Computed values

HSE06 run on BiSbB2O6 (P21) finished: calculated energy band gap = 5.29 eV
PBEsol run on NbN (I41md) finished: ρ_calc = 8.335 g/cm^3, mean nearest-neighbour (NN) spacing = 2.205 Å, a = 2.885 Å, c lattice constant = 10.24 Å, average distance from the N site to its 6 nearest neighbors = 2.219 Å [measured: NbN (fcc, Fm-3m): density 8.47 g/cm³]
PBEsol run on B19 TiPt (Pmma) finished: ρ_calc = 13.37 g/cm^3, mean nearest-neighbour (NN) spacing = 2.723 Å, a = 4.571 Å, cell parameter along the b axis = 2.739 Å, c lattice constant = 4.822 Å, average distance from the Ti site to its 12 nearest neighbors = 2.783 Å [measured: a = 4.592, b = 2.761, c = 4.838 Å (powder, on the paper's own axes)]
PBE run on BeCO3 (Ama2) finished: E_hull (compound itself excluded from the hull) = -19 meV atom⁻¹
r2SCAN run on MgCuLiF6 (P-31c) finished: calculated energy band gap = 2.11 eV
HSE06@PBE run on rutile SnO2 (P42/mnm), at 4 GPa finished: calculated smallest valence-to-conduction band gap at the same k-point = 2.959 eV [measured: SnO2 (P42/mnm): band gap 3.6 eV (n-type)]
HSE06 run on NaAlSiS4 (I-4) finished: ΔHf = -1.09 eV/atom
PBEsol run on antiperovskite Ca3NSb, -0.8% uniaxial strain along [001] finished: ρ_calc = 3.857 g/cm^3, mean nearest-neighbour (NN) spacing = 2.592 Å, shortest Ca–neighbor distance in the first coordination shell = 2.382 Å, maximum first-shell bond length around calcium = 2.405 Å, average strain perpendicular to the loading direction = 0.120 %